Calculated properties

With r2SCAN meta-GGA, we obtain for TlHF₃ (C2/c, no. 15) a volume of 13.2 Å³ per atom.
With DFT (PBEsol), we obtain for intermetallic VRh₂Pt (Ama2, no. 40) a volume of 13.6 Å³ per atom.
With DFT (PBEsol), we obtain for WNiCu2 (P4mm) a volume of 12.2 Å³ per atom.
Calculations on intermetallic CaNiZn₂ (Cmcm, no. 63) with r2SCAN meta-GGA yield a volume of 17.9 Å³ per atom.
Calculations on CuHg2GaTe4 (I-42m) with DFT (PBEsol) yield a volume of 30.5 Å³ per atom.
Calculations on LiCsSbCl₆ (P312, no. 149) with r2SCAN+rVV10 yield a volume of 32.0 Å³ per atom.
With r2SCAN meta-GGA, we obtain for Na₂YBiSe₄ (sodium yttrium bismuth selenide) (P2/m, no. 10) a volume of 26.3 Å³ per atom.
With r2SCAN meta-GGA, we obtain for intermetallic Zr₃Bi (P6₃/mmc, no. 194) a volume of 23.0 Å³ per atom.
Calculations on SrPtS₃ (strontium platinum sulfide) (Pnma, no. 62) with r2SCAN meta-GGA yield a volume of 20.7 Å³ per atom.
Calculations on zinc antimonate (P4₂/mnm, no. 136) with BLYP yield a volume of 12.2 Å³ per atom. In the lab, ZnSb2O6 (P42/mnm) shows a volume of 11.19 Å³/atom (diffraction).
With r2SCAN meta-GGA, we obtain for intermetallic SnZn₃ (Pm3̄m, no. 221) a volume of 17.6 Å³ per atom.
With r2SCAN+rVV10, we obtain for a randomly substituted solid solution of Cu₂CdSnTe₁.₅S₂.₅ (I4̄2m, no. 121) a volume of 23.9 Å³ per atom.
With r2SCAN+SOC, we obtain for CuPdAsO (P4/nmm, no. 129) a volume of 16.5 Å³ per atom.
Calculations on Ag₃C (silver carbide) (P6₃22, no. 182) with DFT (PBEsol) yield a volume of 14.9 Å³ per atom.
With DFT (PBEsol), we obtain for Hf₂GePtS₈ (C2/m, no. 12) a volume of 20.7 Å³ per atom.
With r2SCAN meta-GGA, we obtain for intermetallic LaCu₂Zn (R3̄m, no. 166) a volume of 19.3 Å³ per atom.
With r2SCAN meta-GGA, we obtain for intermetallic FeAl₂ (Fddd, no. 70) a volume of 12.5 Å³ per atom.
Calculations on intermetallic RbK₂Pt₈ (P6₃/mmc, no. 194) with r2SCAN meta-GGA yield a volume of 20.3 Å³ per atom.
With r2SCAN+rVV10, we obtain for BiGa₂Se₄ (bismuth gallium selenide) (P4/nnc, no. 126) a volume of 26.9 Å³ per atom.
With r2SCAN+rVV10, we obtain for CuPtSe₂ (copper platinum selenide) (P2₁/m, no. 11) a volume of 18.8 Å³ per atom.
Calculations on Sc4AuGeO (Cmcm) with r2SCAN meta-GGA yield a volume of 18.3 Å³ per atom.
With rev-vdW-DF2, we obtain for IrSb₃Se₃S₅ (Cm, no. 8) a volume of 23.4 Å³ per atom.
Calculations on intermetallic HfPd₂Pt (P4/mmm, no. 123) with r2SCAN meta-GGA yield a volume of 15.9 Å³ per atom.
With r2SCAN meta-GGA, we obtain for Zr₆RhN (zirconium rhodium nitride) (P1̄, no. 2) a volume of 19.4 Å³ per atom.
Calculations on Y6Bi5Te (C2/m) with r2SCAN+rVV10 yield a volume of 30.8 Å³ per atom.
Calculations on Cu₂ZnMn₃O₈ (copper zinc manganese oxide) (P4₃32, no. 212) with HSE06+D3 yield a volume of 10.0 Å³ per atom.
With r2SCAN+rVV10, we obtain for Zr₇Cs₂CBr₁₈ (R3̄, no. 148) a volume of 28.3 Å³ per atom.
With DFT (PBEsol), we obtain for Rh2Co5 (R-3m) a volume of 11.6 Å³ per atom.
With r2SCAN+U, we obtain for LuCu₃In₂O₆ (lutetium copper indium oxide) (C2/m, no. 12) a volume of 14.0 Å³ per atom.
Calculations on BaW₄O₁₂ (barium tungsten oxide) (Im3̄m, no. 229) with r2SCAN+U yield a volume of 13.6 Å³ per atom.
Calculations on CeSbTe (Pnma, no. 62) with r2SCAN+rVV10 yield a volume of 30.0 Å³ per atom. Experiment gives it a volume of 30.15 Å³/atom (diffraction).
Calculations on ZnV₂O₄ (zinc vanadium oxide) (P1, no. 1) with r2SCAN+U yield a volume of 10.7 Å³ per atom. As measured, ZnV2O4 (Fd-3m) has a volume of 10.62 Å³/atom (diffraction).